compound, symmetry, system, theory, remark, result, experiment
RbZn₂(BO₃)Br₂, R32, -, r²SCAN shifted to the HSE06 gap, -, threshold energy for direct absorption of 1 per micrometer 5.39 eV; calculated absorption onset relative to the band gap 0.02 eV; threshold energy for direct absorption of 10 per micrometer 6.13 eV; α_dir(589 nm) 0.00 per μm; ideal solar cell efficiency for a 0.5 μm thick absorber with direct absorption only 0.0 %, -
Rb2CuAuBr2Cl4, I4/mmm, -, r²SCAN+rVV10, -, per-atom electron population of the occupied Br(4p) states 5.6; band center ε_4p − E_VBM of occupied Br states -2.38 eV; per-atom electron population of the occupied Cl(3p) states 5.5; band center ε_3p − E_VBM of occupied Cl states -3.19 eV, -
CoZn, Pmma, -, r²SCAN, -, color coordinate L* 81; a* (CIELAB colour) 1; CIELAB yellow-blue coordinate b* 5; C* 5, -
SnIr₂S₅, P2/m, -, r²SCAN and r²SCAN+rVV10, -, optical dielectric constant 10.1; lattice contribution to the static dielectric constant 2.04; index of refraction (n) 3.18; Δn 0.505; R (below Eg) 0.272; αe 27.8 Å³ per formula unit, -
Ba2OFAt, C2/m, "K substituting for Ba (5-fold site), 1 in 12", GGA-PBEsol, -, total spin moment per cell 0.999 Bohr magnetons; maximum local spin moment 0.279 Bohr magnetons, -
C₁₆H₂₄Cl₆N₂Pt, P-1, -, r²SCAN+rVV10, -, electric field gradient Vzz at N -2.81 ×10²¹ V/m²; η of the EFG at N 0.68; magnitude of e²qQ/h at the N site 1.39 MHz; position of the highest-frequency peak in the nitrogen NQR spectrum 1.28 MHz, -
BaYbAsBr, R3m, -, r²SCAN+rVV10, -, imaginary part of the interband dielectric function at 0.5 eV 8.3; imaginary part of the interband dielectric function at 0.75 eV 4.9; imaginary part of the interband dielectric function at 1 eV 3.7; imaginary part of the interband dielectric function at 1.25 eV 1.8; imaginary part of the interband dielectric function at 1.5 eV 1.7; imaginary part of the interband dielectric function at 2 eV 2.6, -
SnS, P6₃mc, -, G0W0 with spin-orbit coupling, -, calculated bandgap energy 0.68 eV, "SnS (Pnma): band gap 1.06 eV (single crystal, XPS and inverse photoemission)"
PtIn₇Se₂₀, P1, -, r²SCAN+rVV10, -, V/N 27.9 Å³/atom, -
ZrMn6Ga2Sn4, P6/mmm, -, r²SCAN, -, V/N 18.0 Å³/atom, -
La₂ScRhPd₂Sn₃, Amm2, -, r²SCAN, -, DOS at EF with SOC 0.43 per eV per atom, -
Mg₃NiRh₂Sn₃, P-62m, -, r²SCAN, -, V/N 17.6 Å³/atom, -
Rb₂Al₂AsP, P2/c, "m/n superlattice, m = 2, n = 2", r²SCAN, -, average electron effective mass 0.44 m_e, -
Mn₃CSb, R-3m, -, r²SCAN, -, density 7.15 g cm⁻³; cohesive energy of the solid 4.06 eV atom⁻¹; density of states at the Fermi level 0.496 per eV per atom, -
SnWO4, P213, -, HSE06, -, calculated bandgap energy 4.73 eV, "band gap 2.7 eV (β, approximate)"
CaRh4B, P6/mmm, -, r²SCAN, -, 450 nm reflectance 61 %; 550 nm reflectance 59 %; 633 nm reflectance 64 %; 650 nm reflectance 64 %, -
Ra₄Bi₂RhIrO₁₀, C2, (001) surface plane, r²SCAN, from the mean of two faces 0.9 eV apart, surface ionization potential (semilocal DFT) 2.15 eV; surface electron affinity at the semilocal level 1.89 eV, -
Rb₂NpPuBr₈, P-1, -, r²SCAN+rVV10, -, magnetic moment 0.00 μB per atom, -
Ca₂LaSbO₆, R-3, -, r²SCAN, -, pressure coefficient of the band gap dE_g/dP 60.3 meV/GPa; calculated derivative of the band gap with respect to ln V -7.63 eV; calculated hydrostatic deformation potential of the lowest direct gap (dE/d ln V) -8.52 eV; bulk modulus of elasticity 127 GPa, -
Sb₄(P₂Se₆)₃, P2₁/c, -, r²SCAN+rVV10, -, distance to the convex hull 0.0 meV atom⁻¹; cohesive energy of the solid 3.08 eV atom⁻¹; density 4.64 g cm⁻³; DFT+SOC formation energy -0.176 eV atom⁻¹, -
BaB₅O₇F₃, Cmc2₁, -, HSE06, -, calculated bandgap energy 8.48 eV, -
ZrVIr, Amm2, -, r²SCAN, -, V/N 16.6 Å³/atom, -
InGeCl₃, R3c, -, "Kwant, on bands from HSE06 with spin-orbit coupling", or less, tunnelling current density under 0.3 V reverse bias -6 log₁₀ of A/cm², -
ZnSnTe₂, R3m, "temperature: 600, bands: hse06, carriers: holes, doping: 19", perturbation theory (r²SCAN), -, ε∞ used in AMSET 11.3, -